First-principles data

Crystal	Symmetry	Functional	R2SCAN gap with the coupling [eV]	experimental value
hexagonal AgScO2	P63/mmc, No. 194	r2SCAN + spin-orbit coupling	2.54	AgScO2 (R-3m): optical gap 3.8 eV (powder, diffuse reflectance)
rhombohedral CsTl2Zn2Cl7	R32, No. 155	r2SCAN + spin-orbit coupling	4.00	-
triclinic C18H10F8	P-1, No. 2	r2SCAN + spin-orbit coupling	2.14	-
rhombohedral MgGa2HfO6	R3, No. 146	r2SCAN + spin-orbit coupling	4.38	-
monoclinic La2InGaO6	P21/c, No. 14	r2SCAN + spin-orbit coupling	3.99	-
andalusite (Al2SiO5)	-	r2SCAN + spin-orbit coupling	5.67	band gap 9.2 eV (andalusite, 300 K, normal-incidence specular reflectance)
orthorhombic Li5YS4	Immm, No. 71	r2SCAN + spin-orbit coupling	2.82	-
orthorhombic Ca2BiTaO6	Cmc21, No. 36	r2SCAN + spin-orbit coupling	3.24	-
monoclinic SrSnO3	P21/m, No. 11	r2SCAN + spin-orbit coupling	2.84	SrSnO3 (Pnma): band gap 4.1 eV
SrAcAl3O7	Cmm2	r2SCAN + spin-orbit coupling	4.76	-
rhombohedral KAtO3	R3m, No. 160	r2SCAN + spin-orbit coupling	0.55	-
monoclinic NaAlTeS	Cc, No. 9	r2SCAN + spin-orbit coupling	3.32	-
monoclinic Ca5GeBr12	C2/m, No. 12	r2SCAN + spin-orbit coupling	3.93	-
triclinic K4WO5	P-1, No. 2	r2SCAN + spin-orbit coupling	3.96	-
tetragonal K2BaGeO4	I-4, No. 82	r2SCAN + spin-orbit coupling	3.50	-
AgScTe2	P-3m1	r2SCAN + spin-orbit coupling	0.15	-
monoclinic AsP3	Cm, No. 8	r2SCAN + spin-orbit coupling	0.11	-
trigonal KPbYBr6	P-31c, No. 163	r2SCAN + spin-orbit coupling	3.66	-